Simulation summary

When F5 O1 V2 [P1, No. 1] is calculated with r2SCAN+U, the valence band edge splitting ΔE_v between spin channels is 0.01 eV and the energy of the other spin channel's band edge above the conduction band minimum is 0.26 eV.
We ran DFT-r2SCAN on Cu2 Mg2 Si1 [C2/c, No. 15] and found that its L* is 83, its CIE a* is 1, its yellowness (b*) is -2 and its chroma (C*_ab) is 2.
When Co2 Ni3 Pd1 [P2/m, No. 10] is calculated with DFT-r2SCAN, the magnetization M is 1.0 μB/atom.
We ran DFT-HSE06 on K3DyV2O8 [P-3m1] (remark: 4f levels left out) and found that its theoretical E_gap is 5.0 eV.
We ran DFT-r2SCAN on Al1 Rh1 Tm1 [Pnma, No. 62] (remark: metallic, and in good metals electrons carry most of the heat) and found that its ratio of bulk modulus to shear modulus is 3.13, its P-wave velocity V_P is 4.39 km s⁻¹, its shear wave velocity is 2.08 km s⁻¹, its average speed of sound is 2.34 km s⁻¹, its Debye temperature is 264 K and its glass limit of κ_lat is 0.68 W m⁻¹ K⁻¹.
When C1 Cl2 N2 Sr2 [P-3m1, No. 164] is calculated with HSE06+BSE, the E_B of the lowest-lying direct exciton is 1.412 eV and the n(589 nm) with excitonic effects is 1.788.
When Ni5 P4 Ti3 [Pm, No. 6] is calculated with DFT-r2SCAN, the imaginary part of the interband dielectric function at 3 eV is 15 and the imaginary part of the interband dielectric function at 5 eV is 8.9.
We ran DFT-r2SCAN on B8 Ba4 O19 Te1 [Cc, No. 9] and found that its hole effective mass at 17° from [101] is 9.6 m_0, its hole effective mass at 14° from [10−1] is 21 m_0 and its hole eff. mass (b direction) is 37 m_0.
When Ce1 Rb2 Sc1 Se4 [P2/m, No. 10] is calculated with r2SCAN+rVV10, the density of states effective mass for electrons is 0.88 m_0, the CB effective density of states at 300 K is 2.1e+19 cm⁻³, the splitting between the lowest CB and the next like-spin CB is 0.07 eV, the absolute energy difference between the majority- and minority-spin conduction band edges is 0.05 eV, the hole density-of-states effective mass is 14 m_0 and the N_V (300 K) is 1.4e+21 cm⁻³.
We ran r2SCAN+rVV10 on As1 La1 Te1 [P4/nmm, No. 129] and found that its EFG tensor eigenvalue V_zz for La is 3.45 ×10²¹ V/m², its (V_xx − V_yy)/V_zz at the La site is 0.00, its La quadrupolar coupling constant C_Q (absolute value) is 17.2 MHz, its highest nuclear quadrupole resonance frequency of lanthanum is 3.69 MHz, its EFG tensor eigenvalue V_zz for As is -34.9 ×10²¹ V/m² and its (V_xx − V_yy)/V_zz at the As site is 0.00.
We ran DFT-r2SCAN on Ca2MgIrO6 [P21/c] and found that its mean Ca Bader volume is 11.4 Å3, its mean Mg Bader volume is 4.5 Å3, its mean Ir Bader volume is 10.3 Å3 and its mean O Bader volume is 12.9 Å3.
We ran r2SCAN+rVV10 on Cl6 Ge1 Na1 Y1 [P-31c, No. 163] and found that its shortest Y–Cl distance is 2.64 angstrom, its shortest Ge–Cl distance is 2.66 angstrom and its shortest Na–Cl distance is 2.81 angstrom.
We ran MACE-MPA-0 (machine-learned potential) on Ag2 Ba1 Nb2 O7 [I4/mmm, No. 139] and found that its cell volume per atom is 15 Å³/atom.
When senarmontite (Sb2O3) is calculated with DFT-r2SCAN, the cell volume per atom is 18 Å³/atom. As measured, it has a volume of 17.10 Å³/atom (diffraction).
We ran DFT-HSE06 on In2 Sb1 Sn1 [R3m, No. 160] and found that its theoretical E_gap is 0.0 eV.
When Cl3 Fe1 [P312, No. 149] is calculated with r2SCAN+U+rVV10, the ratio of bulk modulus to shear modulus is 1.77, the P-wave velocity V_P is 3.45 km s⁻¹, the shear wave velocity is 1.96 km s⁻¹, the average speed of sound is 2.18 km s⁻¹, the Debye temperature is 228 K and the glass limit of κ_lat is 0.51 W m⁻¹ K⁻¹. In experiments on Cl3 Fe1 (R-3), the Debye temperature is 225 K (effective value, from Fe-57 recoil-free fraction, Mössbauer Debye-Waller factor).